Calculated properties

According to r2SCAN, BaMgSb (I4/mmm) (remark: without LO-TO splitting) has a highest optical phonon frequency at Γ of 213 cm-1.
According to PBEsol, Y3AgO6 (P2/m, #10) (remark: without LO-TO splitting) has a highest optical phonon frequency at Γ of 663 cm-1.
At the HSE06 level, Sc3Te2Se (P-3m1) (-1.5% uniaxial strain along [0001]) (remark: without LO-TO splitting) shows a highest optical phonon frequency at Γ of 248 cm-1.
At the r2SCAN level, NiAs-type BeTe (P63/mmc, #194) (remark: has imaginary modes; without LO-TO splitting) shows a highest optical phonon frequency at Γ of 375 cm-1. As measured, BeTe (F-43m) has a highest zone-centre phonon of 461 cm⁻¹ (film, Raman scattering).
At the r2SCAN level, K4PbO4 (P-1, #2) (remark: without LO-TO splitting) shows a highest optical phonon frequency at Γ of 570 cm-1.
According to r2SCAN, La3WN5 (I4/mcm, #140) (remark: has imaginary modes; without LO-TO splitting) has a highest optical phonon frequency at Γ of 946 cm-1.
At the PBEsol level, FeB-type TiSi (Pnma) (+1% biaxial strain in the (001) plane) (remark: without LO-TO splitting) shows a highest optical phonon frequency at Γ of 450 cm-1.
At the r2SCAN level, B4N2PAs (P3m1) (+1.5% shear strain between [11-20] and [0001]) (remark: without LO-TO splitting) shows a highest optical phonon frequency at Γ of 1003 cm-1.
According to r2SCAN, CuAu-I GaAlAs2 ((100)-plane biaxial strain: -0.75%) (remark: without LO-TO splitting) has a highest optical phonon frequency at Γ of 379 cm-1.
At the r2SCAN level, Na3AlP2 (Ibam) (remark: without LO-TO splitting) shows a highest optical phonon frequency at Γ of 409 cm-1.
At the SevenNet-l3i5 (machine-learned potential) level, AuSnSb (P3m1) (remark: without LO-TO splitting) shows a highest optical phonon frequency at Γ of 99 cm-1.
According to r²SCAN+U+rVV10, CoSeO4·5H2O (P-1, #2) (remark: without LO-TO splitting) has a highest optical phonon frequency at Γ of 3662 cm-1.
At the r2SCAN level, Na4Be4AsP3 (I4mm, #107) (at p = 9 GPa) (remark: without LO-TO splitting) shows a highest optical phonon frequency at Γ of 640 cm-1.
At the PET-OMat-S (machine-learned potential) level, Co2AlGe2 (P-3m1, #164) (+2% (0001) biaxial strain, out-of-plane dimension fixed) (remark: without LO-TO splitting) shows a highest optical phonon frequency at Γ of 311 cm-1.
At the r2SCAN level, HfRu2As2 (I4/mmm, #139) (remark: without LO-TO splitting) shows a highest optical phonon frequency at Γ of 345 cm-1.
According to PET-OMat-S (machine-learned potential), CoPt3Al4 (R3, #146) (at p = 6 GPa) (remark: without LO-TO splitting) has a highest optical phonon frequency at Γ of 381 cm-1.